DFT results

- Hf4RhIn [P4/mmm]: r2SCAN meta-GGA ε′(633 nm) 5.7, ε″(633 nm) 28
- Pb3SnIr2 [#224], +3% shear strain between [001] and [110]: PET-OMAD-S+D3(BJ) (machine-learned potential) frequency of the lowest Γ-point optical mode (negative values denote imaginary frequencies) 47.68 1/cm
- ordered Ta2Mo0.5W0.5Fe [#123], 1 + 1 superlattice: DFT (PBEsol) longitudinal acoustic velocity (polycrystalline average) 4.827 km/s, shear sound speed (polycrystalline) 2.340 km/s, Debye temperature derived from elastic moduli 316.0 K
- PdSe2 [P21/c], at 600 K: r2SCAN+rVV10 50% thermal conductivity accumulation frequency at 100 nm grain size 57 1/cm, 90% thermal conductivity accumulation frequency at 100 nm grain size 173 1/cm
- CaNi4Zn [P-6m2]: r2SCAN meta-GGA ρ × λ (worst axis) 16.7 ×10⁻¹⁶ Ω m², spin polarisation of the current 42 %
- AgMgRbTe2 [#119], +1% uniaxial strain along [001]: mBEEF average volume per atom 33 Å^3/atom
- ScAc2Rb3S6 [#12]: r2SCAN+rVV10 shifted to the HSE06 gap refractive index extrapolated to infinite wavelength 2.12, high-frequency dielectric constant ε∞ 4.50, index of refraction at 589 nm 2.22, long-wavelength Δn 0.094, birefringence value (Δn) at λ = 589 nm 0.120, Abbe coefficient 15
- InGeTe [#166]: r2SCAN+rVV10 energy of exfoliation 16.0 meV/Å^2, exfoliation energy E_exf 40 meV per atom, ionisation energy of the monolayer 5.36 eV
- Ba4SbI4Cl [Immm]: DFT (PBEsol) (remark: doubtful) mean long-wavelength refractive index 2.205
- In5TlCl6 [#12]: r2SCAN+rVV10 energy above hull (E_hull) 81 meV per atom, crystal binding energy relative to isolated atoms 2.93 eV atom⁻¹, ρ 4.56 g/cm3, formation energy with SOC -0.950 eV atom⁻¹
- Fm-3m BaF2(110) on Fm-3m NiO(100): r2SCAN+rVV10 with HSE06 band edges ΔEv (BaF2 relative to NiO) -3.87 eV, ΔEc (BaF2 relative to NiO) 0.34 eV
- ErMnO3 [Pnma], (021) surface: r2SCAN meta-GGA γ_surf 1.5 J m-2
- 66SnO2-27ZnO-7HfO2 glass (mol%): r2SCAN+rVV10 (remark: a learned potential made the glass) ⟨Z*⟩ of Hf 4.86 e, ⟨Z*⟩ of O -2.11 e, ⟨Z*⟩ of Sn 4.11 e, ⟨Z*⟩ of Zn 2.22 e
- Ta2TiO6 [#12]: r2SCAN+U net magnetic moment μ 0.0 μB/atom
- InSc2N3 [#15]: HISS theoretical Eg (direct) 3.161 eV
- NpCe3Ca2N6 [#12]: r2SCAN meta-GGA shortest Np–N bond length 2.40 Å, shortest Ce–N bond length 2.44 Å, shortest Ca–N bond length 2.59 Å
- In3Se2 [#12]: HISS average volume per atom 27 Å^3/atom
- Cd4S3Te [P-4m2]: r2SCAN meta-GGA length of lattice vector a 4.299 Å, c 11.96 Å
- RuCo2Zr6 [#71], 99Ru Mössbauer spectrum: r2SCAN meta-GGA average Mössbauer isomer shift (IS) referenced to ruthenium metal 0.05 mm/s
- Ru2CoZrB [#123]: r2SCAN meta-GGA average Bader charge of Zr 1.74 e, average Bader charge of Co -0.11 e, average Bader charge of Ru -0.63 e, average Bader charge of B -0.38 e
- ZnIr5Mg2B2 [#127], neutral V(B) defect, 40-atom cell, from the pure elements: PET-OMat-S (machine-learned potential) defect formation energy 2.2 eV
- WCuBa2O6 [#5]: r2SCAN+U energy above hull (E_hull) 28 meV per atom, ρ 7.34 g/cm3
- IrRuZrSc [#216]: HSE06 hybrid DFT frequency of the lowest Γ-point optical mode (negative values denote imaginary frequencies) 170.1 1/cm
- Mo2FeLiO8 [#2]: r2SCAN+U largest sphere-integrated spin magnetic moment 3.99 μB; vs experimental value: ordered moment 4.23 μB (for Fe, 1.5 K, neutron powder diffraction)